face-centered cubic Pt, +1.5% biaxial strain in the (001) plane / DFT-PBE / density of states within about 0.2 eV of the Fermi level 1.888 states/eV per atom / mean Fermi velocity 4.005 10⁵ m/s / Drude plasma energy (mean over directions) 8.457 eV / Drude plasma energy (in the basal plane) 8.438 eV / Drude plasma energy (along c) 8.496 eV / resistivity times mean free path, ρλ (mean over directions) 3.655 10⁻¹⁶ Ω m² [experiment: unstrained Pt (Fm-3m): plasma energy 6.6 eV (300 K, infrared Drude fit), plasma energy 5.1 eV]
hcp Re [P63/mmc, hexagonal], -2.4% biaxial strain in the (0001) plane / AM05 / density of states within about 0.2 eV of the Fermi level 0.717 states/eV per atom / Drude plasma energy (mean over directions) 8.379 eV / Drude plasma energy (in the basal plane) 7.680 eV / Drude plasma energy (along c) 9.627 eV / resistivity times mean free path, ρλ (mean over directions) 5.423 10⁻¹⁶ Ω m² / resistivity times mean free path, ρλ (in the basal plane) 6.524 10⁻¹⁶ Ω m²
MnSb4 [C2/m], (110) surface, 7.9 Å film / RPBE / density of states within about 0.2 eV of the Fermi level 0.527 states/eV per atom / spin polarisation near the Fermi level 14.62 % / largest spin moment on one atom 3.465 μB
TaNbC2 [P-3m1] / DFT-PBEsol / density of states within about 0.2 eV of the Fermi level 0.445 states/eV per atom / mean Fermi velocity 4.376 10⁵ m/s / shear modulus (Hill average) 171.3 GPa / Young's modulus (Hill average) 432.4 GPa / elastic constant C11 523.9 GPa / elastic constant C12 146.1 GPa
Ti2Te2P, nanosheet, two layers, turned 180°, Te over Te / rev-vdW-DF2 / density of states within about 0.2 eV of the Fermi level 0.481 states/eV per atom
In [I4/mmm], +1.2% uniaxial strain along [100] / DFT-r2SCAN / density of states within about 0.2 eV of the Fermi level 0.428 states/eV per atom / mean Fermi velocity 15.68 10⁵ m/s / Drude plasma energy (mean over directions) 10.96 eV / resistivity times mean free path, ρλ (mean over directions) 6.932 10⁻¹⁶ Ω m² [experiment: unstrained In (I4/mmm): plasma energy 10.9 eV (unrestricted Drude plus two-Lorentz fit)]
NbC [P-6m2], on the lattice of MoC / vdW-DF-C09 / density of states within about 0.2 eV of the Fermi level 0.679 states/eV per atom / mean Fermi velocity 4.346 10⁵ m/s
NbWCN [Pmm2, orthorhombic], +2.25% shear strain between [001] and [010] / DFT-PBE / density of states within about 0.2 eV of the Fermi level 0.116 states/eV per atom / energy relative to the unstrained cell 3.641 meV/atom / shear stress 4.697 GPa
CuPt [P-6m2] / DFT-PBE / density of states within about 0.2 eV of the Fermi level 0.442 states/eV per atom / mean Fermi velocity 7.280 10⁵ m/s
PbHgTe2 [R-3m], at 1 GPa / revTPSS / density of states within about 0.2 eV of the Fermi level 0.340 states/eV per atom / mean Fermi velocity 6.400 10⁵ m/s
hexagonal TaB2, +5.4% shear strain between [1-100] and [0001] / DFT-PBEsol / density of states within about 0.2 eV of the Fermi level 0.314 states/eV per atom / mean Fermi velocity 8.847 10⁵ m/s / Drude plasma energy (mean over directions) 8.953 eV / resistivity times mean free path, ρλ (mean over directions) 6.029 10⁻¹⁶ Ω m² / energy relative to the unstrained cell 18.96 meV/atom / shear stress 12.53 GPa
TaGa3 [I4/mmm], +1.2% biaxial strain in the (001) plane / DFT-r2SCAN / density of states within about 0.2 eV of the Fermi level 0.166 states/eV per atom / energy relative to the unstrained cell 4.607 meV/atom / mean in-plane stress, positive in tension 3.837 GPa
B11 TiAg / DFT-r2SCAN / density of states within about 0.2 eV of the Fermi level 0.425 states/eV per atom / Drude plasma energy (mean over directions) 4.435 eV / Drude plasma energy (in the basal plane) 4.827 eV / Drude plasma energy (along c) 3.525 eV / resistivity times mean free path, ρλ (mean over directions) 17.73 10⁻¹⁶ Ω m² / resistivity times mean free path, ρλ (in the basal plane) 16.58 10⁻¹⁶ Ω m²
RuGa [Pm-3m], on the lattice of RuSi / DFT (LDA) / density of states within about 0.2 eV of the Fermi level 0.793 states/eV per atom / mean Fermi velocity 5.242 10⁵ m/s
cubic ZrN / DFT-PBEsol / density of states within about 0.2 eV of the Fermi level 0.324 states/eV per atom / mean Fermi velocity 10.43 10⁵ m/s / Drude plasma energy (mean over directions) 8.938 eV / resistivity times mean free path, ρλ (mean over directions) 6.546 10⁻¹⁶ Ω m² [experiment: ZrN (Fm-3m): plasma energy 7.35 eV (film, 295 K, Drude-Lorentz fit to published optical spectra)]
Nb3Al [Immm] / DFT-PBE / density of states within about 0.2 eV of the Fermi level 1.008 states/eV per atom / mean Fermi velocity 3.183 10⁵ m/s